Computed values

## monoclinic ordered InTe₀.₂₅Se₀.₂₅S₀.₅ (space group Cm), two-dimensional structure, 3L
HSE06@PBE results
theoretical minimum vertical band gap: 1.447 eV

## delafossite silver indium oxide (space group R3̄m), +0.5% (0001) biaxial strain
CHGNet 0.3.0 (machine-learned potential) results
average volume per atom: 15.6 Å³ per atom
observed: unstrained AgInO2 (R-3m): volume 14.63 Å³/atom (diffraction)

## trigonal B₂NP (space group P3m1), shear strain of +1.8% between the [112̄0] and [11̄00] directions
PBEsol results
Voigt–Reuss–Hill shear modulus: 190.7 GPa
aggregate Young's modulus Y (VRH): 444.3 GPa
total energy per atom referenced to zero strain: 1.660 meV/atom
shear stress τ: 3.355 GPa
ν_VRH: 0.165
polycrystalline P-wave velocity: 12.22 km/s

## Li2GeO3 (space group P21/c)
r2SCAN results
ρ_calc: 3.39 g/cm³
formation energy with respect to competing phases: 23 meV/atom
atomization energy per atom: 4.70 eV/atom
observed: Li2GeO3 (Cmc21): density 3.53 g/cm³ (294 K)

## rhombohedral indium trifluoride (InF₃) (space group R3̄c)
PBEsol results
C33: 64.73 GPa
C44: 37.54 GPa
ν_VRH: 0.099
polycrystalline P-wave velocity: 3.114 km/s
transverse sound velocity vt of the polycrystalline aggregate: 2.078 km/s
Debye temperature (elastic): 274.1 K

## rhombohedral cadmium carbodiimide (CdCN₂) (space group R3̄m), compare: mixture
PBEsol results
GGA-PBEsol bandgap Eg: 2.28 eV

## cubic barium boride (BaB₆) (space group Pm3̄m)
r2SCAN results
magnetic moment per atom: 0.00 μ_B/atom

## alpha-nickel sulphide
LDA results
lowest zone-centre optic mode frequency (negative when imaginary): 101.5 1/cm

## monoclinic potassium hexachlorotantalate(IV) (K₂TaCl₆) (space group P2₁/c)
r2SCAN+rVV10 results
magnetic moment per atom: 0.11 μ_B/atom

## tetragonal KTl₈InS₆ (space group I4/m)
r2SCAN+rVV10 results
ρ_calc: 7.57 g/cm³
atomization energy per atom: 3.12 eV/atom

## orthorhombic LiMnCl₄ (space group Fdd2)
r2SCAN+U results
E_form: -1.51 eV/atom

## monoclinic Fr₇Fe₂Cl₁₁ (space group C2/m)
r2SCAN+U+rVV10 results
maximum magnetic moment on an individual atom: 3.57 μ_B
magnetization: 0.00 T
energy by which FM order is favored over the best competing order: -1 meV per magnetic atom

## rhombohedral Y₃Pd₄ (space group R3̄)
r2SCAN results
E_form: -0.93 eV/atom
observed: formation enthalpy -650 kJ/mol, or -0.962 eV per atom (by direct-synthesis calorimetry)

## BiHg2BeF7 (space group Pc)
HSE06 results
theoretical lowest direct bandgap: 4.76 eV
theoretical Eg (with SOC): 4.71 eV
ρ_calc: 5.12 g/cm³
formation energy with respect to competing phases: 36 meV/atom

## K3AuO (space group Pm-3m), at 4.5 GPa
PBEsol results
remark: without LO-TO splitting
highest Γ-point phonon frequency: 332 1/cm

## monoclinic Tm₂Cd₅Zn₂ (space group C2/m)
a learned potential, Reuss's bound at 300 K, on a structure that the potential relaxed and DFT didn't results
Reuss-averaged bulk modulus BR at room temperature (ML potential): 63.6 GPa

## cubic Ba₃PbSe₄ (space group Pm3̄m)
PBEsol results
Voigt–Reuss–Hill shear modulus: 22.35 GPa
aggregate Young's modulus Y (VRH): 57.06 GPa
ν_VRH: 0.277
polycrystalline P-wave velocity: 3.542 km/s
transverse sound velocity vt of the polycrystalline aggregate: 1.968 km/s
Debye temperature (elastic): 202.2 K

## rhombohedral Li₉Cu₅Si₅ (space group R3m)
r2SCAN results
width of the transparency window above the lowest plasmon: 0.00 eV
spectral bandwidth of optical hyperbolicity: 0.00 eV
metric chroma (C*): 43
lightness L*: 53
color coordinate a*: 40
colour coordinate b*: -14

## monoclinic NaGe₆As₆ (space group C2/m)
r2SCAN results
RMS Fermi velocity vF,rms: 4.36 10⁵ m/s
ratio of the second-smallest to the smallest plasma frequency: 1.3

## rhombohedral LiGeBr₃ (space group R3̄)
r2SCAN+rVV10 results
theoretical band gap: 3.31 eV

## Ti2PTe2 (space group R-3m)
r2SCAN, from the optical spectrum results
ħω_p (Drude): 3.09 eV

## orthorhombic calcium metatantalate (CaTa₂O₆) (space group Pmc2₁)
PBEsol results
theoretical band gap: 3.05 eV
observed: CaTa2O6 (phase not stated): band gap 4.0 eV

## Nb2Hf2C3 (space group I4/mmm)
SevenNet-0 (machine-learned potential) results
Voigt–Reuss–Hill shear modulus: 96.70 GPa
aggregate Young's modulus Y (VRH): 254.2 GPa
C11: 467.6 GPa
C12: 119.7 GPa
C13: 128.8 GPa
C33: 374.9 GPa

## hexagonal ordered Mo₀.₅W₀.₅C (space group P6̄m2)
PBEsol results
phonon-limited basal-plane resistivity at room temperature: 8.739 μΩ·cm
phonon resistivity ρph parallel to c at room temperature: 12.08 μΩ·cm
total EPC strength λ: 0.166
electronic MFP λe (T = 300 K): 23.36 nm

## tetragonal perovskite lead(II) titanate, under an applied pressure of 4 GPa
PBEsol results
remark: doubtful
unit-cell parameter c: 4.001 Å
ρ_calc: 8.374 g/cm³
relative volume variation: -4.498 %
observed: PbTiO3 (P4mm) at ambient pressure: density 7.9 g/cm³ (single crystal); PbTiO3 (tetragonal perovskite, P4mm) at ambient pressure: a = 3.902, c = 4.156 Å (single crystal, 298 K, neutron diffraction)

## Cr23C6-type Fe₂₃B₆ (space group Fm3̄m)
r2SCAN results
ρ_calc: 7.39 g/cm³
formation energy with respect to competing phases: 33 meV/atom
atomization energy per atom: 5.10 eV/atom
density of states at the Fermi level: 0.51 per eV per atom
observed: density 7.38 g/cm³ (theoretical density)

## monoclinic HfSiGe₂ (space group Pm)
PET-OMat-S (machine-learned potential) results
remark: doubtful
lowest zone-centre optic mode frequency (negative when imaginary): 42.54 1/cm

## rhombohedral zinc fluorogermanate (ZnGeF₆) (space group R3̄)
r2SCAN results
Fröhlich coupling constant for electrons: 3.41
large electron polaron binding energy: 187.1 meV
mean longitudinal optical phonon energy ħω_LO: 52 meV
optical dielectric constant entering the Fröhlich polaron model: 2.23
static relative permittivity εs entering the polaron model: 6.0

## orthorhombic SrNb₂S₄ (space group Imm2), temperature: 300
Boltzmann equation in PET-MAD (on a structure that the potential relaxed and DFT didn't) results
κ-weighted median phonon MFP (MLIP, BTE, 300 K): 37.7 nm

## tetragonal BaZrN₂ (space group P4/nmm)
r2SCAN+rVV10 results
shear modulus: 43 GPa
elastic modulus: 114 GPa

## antiperovskite Ca₃NSb, uniaxially strained by +2.4% along [001]
MACE-MPA-0 (machine-learned potential) results
average volume per atom: 23.4 Å³ per atom
observed: unstrained Ca3NSb (Pm-3m): volume 22.87 Å³/atom (diffraction)

## CsCl-type CaPd
PBE results
average volume per atom: 22.1 Å³ per atom